## Cu1 H2 Li1 Pd1 (space group P3m1)
r2SCAN meta-GGA results
atomic volume: 9.1 Å³ per atom

## Cr1 N4 Ti3 (space group Pm-3m)
DFT (PBE) results
atomic volume: 9.4 Å³ per atom

## cubic aluminium phosphide
r2SCAN meta-GGA results
atomic volume: 20.6 Å³ per atom

## NaLaSe2 (space group R-3m)
r2SCAN+rVV10 results
atomic volume: 28.0 Å³ per atom

## argutite (germania), +1.5% biaxial strain parallel to (001)
PET-OMat-S (machine-learned potential) results
atomic volume: 10.0 Å³ per atom
observed: unstrained GeO2 (P42/mnm): volume 9.23 Å³/atom (diffraction)

## cubic lithium sulphide, -1.2% biaxial strain parallel to (111)
SevenNet-0 (machine-learned potential) results
atomic volume: 15.3 Å³ per atom
observed: unstrained Li2S (Fm-3m): volume 15.62 Å³/atom (diffraction)

## Ag2 Cd1 Y2 (space group I4/mmm)
DFT (PBE) results
atomic volume: 23.5 Å³ per atom

## Bi1 F6 Xe2 Y1 (space group Fm-3m)
r2SCAN meta-GGA results
atomic volume: 19.2 Å³ per atom

## K3BP2 (space group C2/c)
DFT (PBE) results
atomic volume: 29.7 Å³ per atom
observed: volume 29.20 Å³/atom (diffraction)

## Cl4 Mg1 Rb2 (space group I4/mmm)
r2SCAN+rVV10 results
atomic volume: 28.2 Å³ per atom

## Cl1 H6 Na5 Pt2 (space group I-4m2)
DFT (PBEsol) results
atomic volume: 13.8 Å³ per atom

## A15 Ti₃Pt
DFT (PBE) results
atomic volume: 16.1 Å³ per atom
observed: volume 15.91 Å³/atom (diffraction)

## In2 Li1 Rh1 (space group Fm-3m)
DFT-LDA results
atomic volume: 16.1 Å³ per atom

## α-Ti (space group P63/mmc), -3.6% biaxial strain in the (0001) plane
r2SCAN meta-GGA results
atomic volume: 16.5 Å³ per atom
observed: unstrained Ti (P63/mmc): volume 17.66 Å³/atom (diffraction)

## InTe (space group Fm-3m), at 6 GPa
r2SCAN meta-GGA results
atomic volume: 27.3 Å³ per atom
observed: InTe (Fm-3m) at ambient pressure: volume 29.22 Å³/atom (diffraction)

## NbVO5 (space group Pna21)
HSE06 hybrid DFT results
atomic volume: 16.3 Å³ per atom

## delafossite CuAlO2 (space group R-3m), +0.5% biaxial strain in the (0001) plane
PBEsol+D3 results
atomic volume: 9.8 Å³ per atom
observed: unstrained CuAlO2 (R-3m): volume 10.04 Å³/atom (diffraction)

## sodium tantalum oxide (space group R3m)
r2SCAN meta-GGA results
atomic volume: 12.3 Å³ per atom
observed: NaTaO3 (Pnma): volume 11.74 Å³/atom (diffraction)

## Al1 Ni2 Si1 (space group P6₃/mmc)
r2SCAN meta-GGA results
atomic volume: 12.0 Å³ per atom

## orthorhombic iron ditelluride
r2SCAN+rVV10 results
atomic volume: 20.9 Å³ per atom
observed: volume 21.44 Å³/atom (diffraction)

## rock-salt barium telluride (space group Fm-3m)
DFT-LDA results
atomic volume: 40.6 Å³ per atom
observed: volume 42.62 Å³/atom (diffraction)

## Hg1 Mg1 O4 P1 (space group P-1)
r2SCAN+rVV10 results
atomic volume: 13.2 Å³ per atom

## titanium monochloride (space group P-3m1)
vdW-DF-cx results
atomic volume: 18.4 Å³ per atom

## Ag1 Al3 (space group P-3m1)
AM05 results
atomic volume: 16.0 Å³ per atom

## K4MgSb2 (space group R-3m)
HSE06 hybrid DFT results
atomic volume: 46.0 Å³ per atom

## Cr5RuB4 (space group P4/m)
DFT (PBE) results
atomic volume: 9.2 Å³ per atom

## Au1 F2 K1 (space group R-3m)
r2SCAN meta-GGA results
atomic volume: 21.9 Å³ per atom

## Be1 S2 Zn1 (space group P-4m2)
PET-OMat-S (machine-learned potential) results
atomic volume: 17.2 Å³ per atom

## GdN (space group Fm-3m)
DFT (PBEsol) results
atomic volume: 14.9 Å³ per atom
observed: volume 15.62 Å³/atom (diffraction)

## Ca1 F1 P1 Zn1 (space group R-3m)
r2SCAN meta-GGA results
atomic volume: 17.0 Å³ per atom

## Fe4 Gd1 Lu1 (space group R-3m)
r2SCAN meta-GGA results
atomic volume: 16.2 Å³ per atom

## copper dialuminide (space group P-3m1)
RPBE results
atomic volume: 14.9 Å³ per atom
observed: CuAl2 (I4/mcm): volume 14.96 Å³/atom (diffraction)